Calculated properties

We ran DFT-r2SCAN on orthorhombic CaW2O6 (space group Pmn2_1, orthorhombic) and found that its volume is 12.6 Å³ per atom. When rhombohedral La6MoO12 (space group R-3, rhombohedral) is calculated with DFT-r2SCAN, the volume is 16.0 Å³ per atom. We ran HSEsol on orthorhombic InSbSe (space group Pnma, orthorhombic) and found that its volume is 28.8 Å³ per atom. We ran DFT-r2SCAN on hexagonal Y2RhAs2 (space group P6_3/mmc, hexagonal) and found that its volume is 21.9 Å³ per atom. We ran rev-vdW-DF2 on trigonal HfVZr3S10 (space group P3m1, trigonal) and found that its volume is 21.2 Å³ per atom. When Pa2C2S (space group C2/c) is calculated with DFT-r2SCAN, the volume is 16.9 Å³ per atom. When rock-salt yttrium(III) nitride (space group Fm-3m, cubic) (-0.5% (111) biaxial strain) is calculated with DFT (LDA), the volume is 14.0 Å³ per atom. Experiment gives unstrained YN (Fm-3m) a volume of 14.50 Å³/atom (diffraction). We ran DFT-r2SCAN on trigonal VMoGaC (space group P-3m1, trigonal) and found that its volume is 12.5 Å³ per atom. We ran DFT-r2SCAN on Mg2Au5 (space group C2/c) and found that its volume is 17.4 Å³ per atom. When Dy4O4Se3 (space group Amm2) is calculated with DFT-r2SCAN, the volume is 17.9 Å³ per atom. We ran r2SCAN+rVV10 on orthorhombic Eu5In2Sb6 (space group Pbam, orthorhombic) and found that its volume is 31.5 Å³ per atom. We ran DFT-r2SCAN on B2 calcium monotelluride (at a pressure of 1 GPa) and found that its volume is 29.5 Å³ per atom. In experiments on CaTe (Fm-3m) at ambient pressure, the volume is 31.93 Å³/atom (diffraction). When FrAsN2 (space group Fd-3m) is calculated with DFT-r2SCAN, the volume is 17.2 Å³ per atom. When Sc2Te3 (space group Pnma) is calculated with r2SCAN+rVV10, the volume is 28.3 Å³ per atom. Experimentally, Sc2Te3 (Fddd) has a volume of 29.41 Å³/atom (298 K, diffraction). We ran DFT-r2SCAN on Ga2AlN2Sb (space group Cm) and found that its volume is 15.4 Å³ per atom. We ran HSE06+D3(BJ) on trigonal Tl2Ga2S3Te (space group P3m1, trigonal) and found that its volume is 25.5 Å³ per atom. When monoclinic NaCd2AlSe3S (space group Cm, monoclinic) is calculated with r2SCAN+rVV10, the volume is 26.2 Å³ per atom. When CsRbAgP (space group Ama2) is calculated with r2SCAN+rVV10, the volume is 32.3 Å³ per atom. We ran DFT-r2SCAN on orthorhombic LaLuS3 (space group Pnma, orthorhombic) and found that its volume is 24.4 Å³ per atom. When orthorhombic CoRh3Cu4Al8 (space group Imm2, orthorhombic) (-0.75% (001) biaxial strain) is calculated with PET-OMat-S (machine-learned potential), the volume is 13.1 Å³ per atom. We ran DFT-r2SCAN on orthorhombic Sc5Pd2 (space group Cccm, orthorhombic) and found that its volume is 20.8 Å³ per atom. When cubic CoNi3Si8 (space group Pm-3m, cubic) (uniaxial strain ∥ [110]: -2.25%) is calculated with DFT-PBEsol, the volume is 12.7 Å³ per atom. We ran r2SCAN+rVV10 on orthorhombic Sr3SnS4 (space group Pmm2, orthorhombic) and found that its volume is 26.7 Å³ per atom. When tetragonal BaZnAsF (space group P4/nmm, tetragonal) is calculated with DFT-r2SCAN, the volume is 21.4 Å³ per atom.